formula & symmetry & case & lab value & functional & remark & result \\
\hline
Li$_3$TbTe$_3$ & #148 & - & - & r2SCAN+rVV10 & - & crystallographic density D$_x$ 4.87 g/cm^3; E$_{compound}$ − E$_{competing}$ phases 31 meV per atom \\
PZr$_2$ & #62 & - & - & DFT-r2SCAN & - & Zr 4d PDOS per atom integrated over occupied states 3.2; DOS-weighted average of E − E$_F$ over occupied Zr 4d states -1.74 eV; P 3p PDOS per atom integrated over occupied states 3.7; DOS-weighted average of E − E$_F$ over occupied P 3p states -3.85 eV \\
BaBi$_2$CuPt & #11 & - & - & r2SCAN+rVV10 & - & bulk modulus B 70 GPa \\
Cl$_2$Hg$_3$O$_2$ & #14 & n-type conduction & - & HSE06 + spin-orbit coupling & - & maximum S²σ/τ at 300 K 2.1 ×10¹⁰ W/(m K² s); maximum S²σ/τ at 600 K 5.8 ×10¹⁰ W/(m K² s); maximum S²σ/τ at 900 K 10 ×10¹⁰ W/(m K² s) \\
MnGe2F6 & P-1 & - & - & r2SCAN+rVV10 & - & largest atomic spin magnetic moment 4.622 μ_B \\
CoFe7 & Fm-3m & - & - & SevenNet-0 (machine-learned potential) & - & G$_H$ 32.89 GPa; polycrystalline Young's modulus (Hill) 91.40 GPa; elastic stiffness constant C$_{11}$ 139.1 GPa; elastic stiffness constant C$_{12}$ 136.8 GPa; elastic stiffness constant C$_{44}$ 104.1 GPa; Poisson's ratio (Voigt–Reuss–Hill average) 0.389 \\
OsTi$_5$ & #12 & (20$\bar{1}$) surface & - & DFT-r2SCAN & - & surface energy σ 2.2 J m-2 \\
Au$_5$BaLa$_4$ & #123 & - & - & DFT-r2SCAN & - & stiffness matrix element C$_{11}$ 90.3 GPa; stiffness matrix element C$_{12}$ 49.4 GPa; stiffness matrix element C$_{13}$ 48.0 GPa; stiffness matrix element C$_{33}$ 92.4 GPa; stiffness matrix element C$_{44}$ 17.4 GPa; stiffness matrix element C$_{66}$ 20.9 GPa \\
CCaCo$_2$Ge & #63 & - & - & DFT-r2SCAN & - & mean imaginary dielectric constant ε₂ due to interband transitions at wavelengths of 800 to 2500 nm 24 \\
Ca$_2$Mg(PO$_4$)$_2$·2H$_2$O & #2 & Mg vacancy & - & DFT-HSE06 & - & transition level ε(2+/1+) measured from the VBM 0.38 eV; transition level ε(2+/1+) measured down from the CBM 7.09 eV; transition level ε(1+/0) measured from the VBM 1.18 eV; transition level ε(1+/0) measured down from the CBM 6.30 eV; transition level ε(0/2-) measured from the VBM 1.78 eV; transition level ε(0/2-) measured down from the CBM 5.69 eV \\
Br$_8$CrCsZn$_2$ & #148 & - & - & r2SCAN+U+rVV10 & - & E$_{VBM}$ − E$_{VBM}$(opposite spin) 0.00 eV; onset of opposite-spin states above the bottom of the conduction band 1.41 eV \\
AsF$_5$Tl$_2$ & #107 & - & - & DFT-HSE06 & - & volume per atom 21 Å³/atom \\
AlPd$_3$Sr$_2$Zn$_4$ & #115 & - & - & DFT-r2SCAN & - & calculated band gap E$_g$ 0.0 eV \\
Rh$_3$Ru$_4$ & #176 & neutral Ru vacancy (next to 5 Rh and 7 Ru), 28-site supercell, μ_Ru at the Ru-rich limit & - & r2SCAN+SOC & doubtful: it includes the strain energy of another functional's geometry & formation enthalpy 2.1 eV \\
Pa2HfSiN2 & Pmmn & (001) surface & - & DFT-r2SCAN & - & surface energy σ 1.7 J m-2 \\
silicon carbide (SiC) & #164 & - & SiC (4H): band gap = 3.2 eV (approximate value) & DFT-HSE06 & - & calculated band gap E$_g$ 1.2 eV \\
AuSn & #63 & neutral Au vacancy, Au-rich & - & DFT-r2SCAN & - & formation enthalpy 0.7 eV \\
BrCeFI & #160 & - & - & r2SCAN+rVV10 shifted to the HSE06 gap & - & direct optical absorption onset E$_{onset}$ at 1 μm⁻¹ 3.96 eV; calculated absorption onset relative to the band gap 0.04 eV; direct optical absorption onset E$_{onset}$ at 10 μm⁻¹ 5.80 eV; optical absorption coefficient for vertical transitions at a wavelength of 589 nm 0.00 per μm; limiting efficiency of a 0.5-micrometre-thick solar cell based on the direct absorption spectrum 0.0 % \\
AsLiOU & #129 & - & - & DFT-HSE06 & - & calculated band gap E$_g$ 0.0 eV \\
AlPd$_2$Y & #194 & neutral Y antisite on the Pd site, 32-site supercell, all Δμ = 0 relative to the elemental phases & - & DFT-PBEsol & - & formation enthalpy 2.7 eV \\
Ag$_4$AlAu$_7$ & #164 & - & - & DFT-r2SCAN & - & volume-normalised absorption cross-section of a small spherical particle in water over 400–700 nm 31 μm²/μm³; volume-normalised absorption cross-section of a small spherical particle in water over 700–1350 nm 1.7 μm²/μm³ \\
double perovskite La$_2$MgO$_6$Sn & - & - & - & DFT-r2SCAN & - & Mg quadrupolar coupling constant C$_Q$ (absolute value) 0.564 MHz; maximum magnesium nuclear quadrupole resonance (NQR) frequency 0.152 MHz; EFG V$_{zz}$ (Sn) -1.46 ×10²¹ V/m²; EFG asymmetry parameter η at the Sn site 0.87 \\
ordered CdTe$_{0.75}$Se$_{0.25}$ & #160 & (10$\bar{1}$16) surface, Cd$_4$Te$_3$Se termination above Cd$_4$Te$_3$Se, from the bulk band edges & - & DFT-HSE06 & - & surface ionization potential (IP) 5.7 eV \\
CaLaSn & #139 & - & - & DFT-r2SCAN & - & E$_{form}$ -0.8 eV/atom \\
CdInBiSe & R3m & - & - & DFT-PBEsol & - & DOS near E$_F$ (about ±0.2 eV) 0.079 states/eV per atom \\
AlNi$_{12}$V$_3$ & #187 & - & - & DFT-r2SCAN & - & density of states at the Fermi level 0.52 per eV per atom \\
zinc phosphide (Zn$_3$P$_2$) & #167 & - & Zn3P2 (P42/nmc): volume = 18.59 Å³/atom (diffraction) & TM & - & volume per atom 16 Å³/atom \\
lithium copper pyrophosphate (Li$_2$CuP$_2$O$_7$) & #15 & - & - & DFT-HSE06 & - & magnitude of the largest Cu magnetic moment within atomic spheres 0.77 μ_B \\
CuIr$_3$La$_4$ & #25 & neutral Cu antisite on the Ir site (site 2 of 3), 32-site supercell & - & DFT-HSE06 & - & DOS near E$_F$ (about ±0.4 eV) 0.528 states/eV per atom \\
RhNi3Se8 & P-3m1 & neutral Se vacancy (next to 2 Ni and 1 Rh), 36-atom cell & - & r2SCAN+D3(BJ) & - & mean outward relaxation of the nearest neighbours around the defect 0.051 Å; maximum host-atom displacement 0.102 Å \\
Pd2SbO6 & P42/mnm & - & - & DFT-r2SCAN & - & magnetic moment 0.0 μB per atom \\
LaPtY & #129 & - & - & DFT-r2SCAN & - & (ρλ)_max (worst transport axis) 14.7 ×10⁻¹⁶ Ω m² \\